bixbyite indium(III) oxide (Ia$\bar{3}$), neutral vacant indium site, 24d site (0.28, 0, 0.25), In-rich conditions by r²SCAN → formation energy 8.54 eV
PdBa$_{2}$O$_{3}$ (Immm), (1 1 0)-oriented surface, top layer Ba$_{2}$PdO$_{2}$, then O, from the bulk band edges by HSE06 → surface electron affinity 1.52 eV
Ga (Ibam), no spin by r²SCAN → volume 18.3 Å³ per atom; vs measured: Ga (Cmcm): volume 18.63 Å³/atom (220 K, diffraction)
CdInGaSnP4 (I-4), temperature: 300 by r2SCAN+rVV10 → lattice thermal conductivity in its best direction at 300 K by the Boltzmann equation in r2SCAN 24.78 W/(m K), mean lattice thermal conductivity with one isotope of each element at 300 K by the Boltzmann equation in r2SCAN 25.52 W/(m K), share of the heat-carrying phonons' scattering that is by four-phonon collisions at 300 K by the Boltzmann equation in r2SCAN 15.9 %, lattice thermal conductivity along a at 300 K by the Boltzmann equation in r2SCAN 24.78 W/(m K), lattice thermal conductivity along b at 300 K by the Boltzmann equation in r2SCAN 24.78 W/(m K), lattice thermal conductivity along c at 300 K by the Boltzmann equation in r2SCAN 22.90 W/(m K)
PuNaCs$_{2}$Br$_{6}$ (Fm$\bar{3}$m) by r2SCAN+U → magnetic moment 0.50 μB per atom
Ti$_{2}$Sc$_{2}$O$_{7}$ (C2/m), temperature: 600 K by r²SCAN → lattice thermal conductivity (a) 4.0 W/(m K), lattice thermal conductivity (b) 3.3 W/(m K), lattice thermal conductivity (c) 3.4 W/(m K)
Ir$_{5}$Fe (Cmmm) by r²SCAN → electrons per atom (filled shells, Fe 3d) 6.5, band centre from the Fermi level (filled shells, Fe 3d) -3.56 eV, electrons per atom (filled shells, Ir 5d) 7.9, band centre from the Fermi level (filled shells, Ir 5d) -3.75 eV
La5ZnIn4 (P4/mmm) by r²SCAN → nearest neighbours (La–Zn) 3.24 Å, nearest neighbours (La–In) 3.42 Å
Ga$_{2}$Zn$_{2}$Ag$_{3}$ (C2/m) by r²SCAN → reflectance (450 nm) 77 %, reflectance (550 nm) 77 %, reflectance (633 nm) 78 %, reflectance (650 nm) 78 %
Pu2NSCl2 (Pmc21) by r2SCAN+rVV10 → formation energy -2.05 eV per atom
vacancy-ordered double perovskite potassium hexabromoplatinate by r2SCAN+rVV10 → mean Bader basin volume (K) 22.4 Å³, mean Bader basin volume (Pt) 15.9 Å³, mean Bader basin volume (Br) 34.5 Å³
HgTeF$_{6}$ (P$\bar{3}$1c) by r2SCAN+SOC → r2SCAN gap with the coupling 1.89 eV
Cd$_{2}$SrCl$_{6}$ (P$\bar{3}$1m) by r2SCAN+rVV10 shifted to the HSE06 gap → onset of direct absorption at 1 per μm 5.55 eV, calculated onset above band gap 0.25 eV, onset of direct absorption at 10 per μm 6.20 eV, direct absorption at 589 nm 0.00 per μm, efficiency of an ideal solar cell 0.5 μm thick by direct absorption 0.0 %
Sn$_{4}$Cu$_{4}$AuPd$_{3}$ (I4mm) by OFR2 (remark: doubtful: it includes the strain energy of another functional's geometry) → formation energy -0.18 eV per atom
In$_{2}$Ni$_{4}$Co$_{2}$BC (I4/mmm) by PBEsol → lowest optical phonon at the zone centre (negative if imaginary) 73.47 cm⁻¹
Ta$_{2}$BN (Cmcm) by r²SCAN → density 14.73 g/cm³, energy above competing phases 101 meV/atom, cohesive energy 7.74 eV/atom, states at Fermi level 0.23 per eV per atom
Fe$_{2}$Gd$_{2}$I (P6$_{3}$/mmc) by r²SCAN → absorption of a small sphere in water (400 to 700 nm) 13 μm²/μm³, absorption of a small sphere in water (700 to 1350 nm) 5.7 μm²/μm³
Ti$_{2}$BiNaO$_{2}$F$_{8}$ (C2) by r2SCANh, of the electrons alone, at long wavelengths → birefringence 0.283, refractive index 1.733
YbAl$_{3}$CmO$_{7}$ (Cmm2) by r²SCAN → sizes of spin moments (with spin-orbit coupling, Cm) 6.26 μB
Ag$_{3}$P$_{11}$ (Cm) by r2SCAN shifted to the HSE06 gap → calculated onset above band gap 0.56 eV, onset of direct absorption at 10 per μm 2.36 eV, direct absorption at 589 nm 4.0 per μm, efficiency of an ideal solar cell 0.5 μm thick by direct absorption 15.6 %
C$_{22}$H$_{18}$Cl$_{2}$N$_{2}$Pd (P$\bar{1}$) by r2SCAN+rVV10 → calculated band gap 2.63 eV
Nb2Ru5 (R-3m), on the lattice of Mo2Ru5 by r2SCAN+SOC → calculated band gap 0.00 eV
beta-Si3N4 (P63/m), Al on Si's site next to C on N's site by HSE06 → binding energy (positive if they attract) (Al_Si(0) + C_N(+1) → Al_Si–C_N(+1)) 0.01 eV, binding energy (positive if they attract) (Al_Si(-1) + C_N(+1) → Al_Si–C_N(0)) 0.38 eV, binding energy (positive if they attract) (Al_Si(-1) + C_N(0) → Al_Si–C_N(-1)) -0.45 eV, binding energy (positive if they attract) (Al_Si(-1) + C_N(-1) → Al_Si–C_N(-2)) -1.37 eV
SrLiB$_{3}$S$_{6}$ (Cc) by r²SCAN → mean Bader basin volume (Li) 4.0 Å³, mean Bader basin volume (Sr) 19.5 Å³, mean Bader basin volume (B) 4.3 Å³, mean Bader basin volume (S) 32.6 Å³